revPBE run on zinc-blende beryllium sulphide, at 9 GPa finished: computed energy gap = 3.09 eV; vs experiment: BeS (F-43m) at ambient pressure: band gap 5.5 eV
GGA-PBE run on MnFeAl₂ (space group Fm3̄m, #225) finished: volume = 12.4 Å³/atom
GGA-PBEsol run on BeZnSeTe (space group R3m, #160), -1% biaxial strain in the (0001) plane finished: lattice parameter a = 3.936 Å, unit cell dimension c = 19.52 Å, density ρ = 5.343 g/cc, mean nearest-neighbour distance = 2.316 Å, shortest Se nearest-neighbour distance = 2.208 Å, longest Se bond length in the first coordination shell = 2.429 Å
r2SCAN+U run on MnGeO₄ (space group I4₁md, #109) finished: magnetization M = 0.00 μ_B/atom
EAM (force field) run on ZrGa2-type TiAl₂ finished: volume = 17.1 Å³/atom; vs experiment: volume 16.09 Å³/atom (diffraction)
HSE run on TlLuS₂ (space group P3̄m1, #164) finished: computed minimum direct band gap = 3.03 eV, density ρ = 7.17 g/cc, energy above the lowest-energy combination of other phases = 33 meV atom⁻¹
r²SCAN run on CsPdTlAs₂ (space group Imma, #74) finished: formation energy per atom = -0.34 eV/atom
MACE-MPA-0 (machine-learned potential) run on Ti₃MoAl₂N₂ (space group P3m1, #156) finished: formation energy per atom = -0.99 eV/atom
GGA-PBE run on NaReSiN₄ (space group I4̄, #82) finished: density ρ = 4.30 g/cc, energy above the lowest-energy combination of other phases = 79 meV atom⁻¹, energy of cohesion = 5.34 eV/atom
GGA-PBE run on CsSr2TaNb2O8S2 (space group P4/mmm) finished: formation energy per atom = -2.53 eV/atom
GGA-PBEsol run on zinc-blende cadmium telluride, +3% biaxial strain in the (001) plane, other dimensions held finished: energy relative to the unstrained structure = 14.64 meV atom⁻¹, mean in-plane stress σ∥ (positive = tensile) = 2.317 GPa
GGA-PBE run on SrRh₂P₂ (001) (space group I4/mmm, #139), another cut finished: specific surface energy = 0.72 J/m2
PBEsol+D3(BJ) run on Zn₂AuGe (space group F4̄3m, #216) (remark: doubtful: it includes the strain energy of another functional's geometry) finished: formation energy per atom = 0.13 eV/atom
HSEsol run on gallium tantalate (GaTaO₄) (space group Pc, #7) finished: computed minimum direct band gap = 4.89 eV, computed E_gap with SO coupling = 4.89 eV, density ρ = 8.74 g/cc, energy above the lowest-energy combination of other phases = 22 meV atom⁻¹; vs experiment: GaTaO4 (P2/c): band gap 4.61 eV (powder, diffuse reflectance)
r²SCAN run on Cu₅Fe₃S₆Cl₂ (space group P4̄m2, #115) finished: magnetization M = 0.00 μ_B/atom
PET-OMAD-S (machine-learned potential) run on NbTaVC₂ (space group R3m, #160) finished: volume = 11.7 Å³/atom